First-principles data

Within r2SCAN, Al4Cu2Sc5 (space group Pbam) is found to have an optical absorption per unit volume of a small spherical particle in water between 400 and 700 nm of 17 μm²/μm³ and an optical absorption per unit volume of a small spherical particle in water between 700 and 1350 nm of 5.2 μm²/μm³.
Substitutional lithium on the strontium site (Li_{Sr}) in ThSrRb2S4 (space group P2/m) was studied in r²SCAN+rVV10 with HSE06 band edges, where its spectral width of the emission at T = 300 K (e⁻ capture, initial q = 0) equals 0.46 eV.
Cu2ZnGeTe4 (space group Pc) was studied in HSE06, where its atomic volume equals 27.6 Å^3/atom.
Sn2Al3NiSc3 (space group P-62m) was studied in r2SCAN, where its R(450 nm) equals 48 %, its R(550 nm) equals 46 %, its R(633 nm) equals 49 % and its R(650 nm) equals 51 %.
Within r²SCAN+rVV10, tetragonal AgGaS2 (101) with a cubic RuSe2 (100) overlayer is found to have a work of separation (WoS) of 0.610 J m⁻², a minimum distance across the interface d_min of 2.42 Å and an interface dipole potential step ΔV of -0.688 eV.
Within r2SCAN, Al9Ni3Sc2 (space group C2/c) is found to have a mean Sc Bader volume of 11.7 Å³, a mean Ni Bader volume of 27.1 Å³ and a mean Al Bader volume of 11.5 Å³.
In3AgRh2 (space group P4/mmm) was studied in PBEsol, where its atomic volume equals 17.2 Å^3/atom.
Within r2SCAN, BiNbTi2 (space group P4/mmm) is found to have a shortest Ti–Ti distance of 2.85 Å, a first-neighbor distance r(Ti–Nb) of 2.87 Å and a first-neighbor distance r(Ti–Bi) of 2.98 Å.
Substitutional sulfur on the oxygen site (S_{O}) in O-Hf glass (33.3 at.% Hf, balance O) (average over sites) was studied in HSE06 (remark: this method failed its lab check; a learned potential made the glass), where its transition level ε(2+/1+) measured from the VBM equals 3.00 eV, its transition level ε(2+/1+) measured down from the CBM equals 2.62 eV, its transition level ε(1+/0) measured from the VBM equals 1.57 eV, its donor ionization energy (1+/0) equals 4.05 eV, its acceptor ionization energy (0/1-) equals 4.86 eV and its transition level ε(0/1-) measured down from the CBM equals 0.75 eV.
Within HSEsol, Si2HCl5 (space group P2_1/c) (P = 1 GPa) is found to have a me* of 1.90 m₀.
Within r2SCAN, BiCo5Y12 (space group Immm) is found to have a calculated density of 5.76 g/cm^3, a decomposition energy ΔEd (compound minus competing phases) of -13 meV/atom, a cohesive energy of 4.40 eV per atom and a density of states at the Fermi energy of 0.53 per eV per atom.
SbOSe (space group C2) (at a temperature of 600 K) was studied in r²SCAN+rVV10, where its median mean free path of heat-carrying phonons equals 5.4 nm, its v_median of heat-carrying phonons equals 1.7 km/s and its thermal-conductivity-weighted median phonon lifetime equals 3.1 ps.
Sr3Ca2YTe6 (space group C2/m) was studied in r²SCAN+rVV10, where its N(EF) including spin-orbit coupling equals 0.23 per eV per atom.
Within r²SCAN+rVV10, SrNaI2Br (space group P2_1/m) is found to have a first-neighbor distance r(Sr–Br) of 3.03 Å and a first-neighbor distance r(Na–I) of 3.13 Å.
Within PBEsol, Ni4CoAc (space group Cmmm) is found to have a formation energy of -0.12 eV per atom.
Within r2SCAN, Ti6V6N11 (space group C2/m) is found to have a formation energy of -1.57 eV per atom.
Within r2SCAN, NpKCs2F6 (space group R-3m) is found to have a spacing between the uppermost valence band and the next one of like spin of 0.00 eV.
N-type conduction in PtSrGe3 (space group I4mm) was studied in r²SCAN + SOC (remark: The undoped crystal's own electrons and holes change the coefficient by 10 μV/K or more up to 10²¹ per cm³ at 300 K, up to 10²¹ at 600 K and up to 10²¹ at 900 K, and the second set's often at heavier doping and lower temperature too. Those values hang on the overlap, and on giving electrons and holes the same relaxation time. HSE06 gives these bands no gap), where its Seebeck coefficient (1e+18 cm⁻³ doping, 900 K) equals -10 uV/K, its Seebeck coefficient (1e+19 cm⁻³ doping, 900 K) equals -11 uV/K, its Seebeck coefficient (1e+20 cm⁻³ doping, 900 K) equals -11 uV/K and its Seebeck coefficient (1e+21 cm⁻³ doping, 900 K) equals -12 uV/K.
VZr3S8 (space group R-3m) was studied in r²SCAN+rVV10, where its elastic modulus c11 equals 135 GPa, its elastic modulus c12 equals 29.5 GPa, its elastic modulus c13 equals 10.5 GPa, its elastic modulus c33 equals 34.6 GPa, its elastic modulus c44 equals 4.0 GPa and its elastic modulus c14 equals 1.0 GPa.
PbZr2C MAX phase was studied in r2SCAN, where its B0 equals 125 GPa.
Within r2SCAN, NiFe2B (space group I-4) is found to have a free-carrier plasma frequency of 3.18 eV, an RMS Fermi velocity of 2.48 ×10⁵ m/s, a resistivity–mean free path product (ρλ) of 16.5 ×10⁻¹⁶ Ω m², a minimum plasma frequency of 2.99 eV, a maximum plasma frequency of 3.54 eV and a ρλ along the most favorable axis of 14.0 ×10⁻¹⁶ Ω m².
MgCo2IrC (space group P4/mmm) was studied in r2SCAN, where its calculated energy gap equals 0.00 eV.
Within PBEsol, B3N2P (space group I-4m2) (remark: without LO-TO splitting) is found to have a highest Γ-point phonon frequency of 1035 cm-1.
Within r²SCAN+U, VY3Li4O8 (space group C2) is found to have a magnetic moment per atom of 0.00 μB per atom.
PdPtAgZn (space group I4/mmm) was studied in r2SCAN, where its atomic volume equals 15.1 Å^3/atom.
AlBa3Se4Cl (space group Pnma) was studied in r²SCAN+rVV10, where its mh* along b equals 0.75 m₀, its hole effective mass along [001] equals 1.3 m₀ and its a-axis hole mass mh,a equals 4.4 m₀.
Within rVV10, AlB2-type CrB2 is found to have a Cr spin moment of 1.10 μB. When it is measured, the ordered moment is 0.5 μB (hexagonal C32 (AlB2-type), single crystal, for Cr, neutron scattering).
Al3NiRu2 (space group P-3m1) (ε_biax = +4.5% in the (0001) plane, all other strains zero) was studied in HSE06, where its lowest q = 0 optical phonon frequency ν_opt (minus sign if imaginary) equals 163.6 cm-1.
Within r2SCAN, Al2Cu4ZrSc (space group P4/mmm) is found to have a scandium 3d density of states at the Fermi energy per eV per scandium atom of 0.37, a zirconium 4d density of states at the Fermi energy per eV per zirconium atom of 0.46, a copper 3d density of states at the Fermi energy per eV per copper atom of 0.060 and an aluminum 3p density of states at the Fermi energy per eV per aluminum atom of 0.20.
Within r2SCAN, Be3K2Se4 (space group P2/c) is found to have a mh* along b of 1.0 m₀, a hole effective mass mh* at 2° from [001] of 1.1 m₀ and a hole eff. mass (2° from bc-plane normal) of 3.9 m₀.
ZrTeS2 (space group P2_1/m) was studied in r²SCAN+rVV10 shifted to the HSE06 gap, where its static index of refraction (electronic only) equals 3.63, its ε∞ equals 13.2, its RI at 589 nm equals 4.85, its long-wavelength birefringence equals 1.626, its Δn(589 nm) equals 4.215 and its direct absorption onset at α = 1 μm⁻¹ equals 1.06 eV.
Sr2SiSe4 (space group Ama2) was studied in r²SCAN+rVV10 and r²SCAN, where its position of the strongest Raman peak equals 218 cm-1, its integrated intensity of the strongest Raman line as a percentage of the total equals 45, its differential Raman cross section per unit volume of the strongest line equals 850 ×10⁻⁹ per cm per sr, its Raman efficiency (total) equals 1900 ×10⁻⁹ per cm per sr and its orientationally averaged clamped-ion permittivity equals 5.09.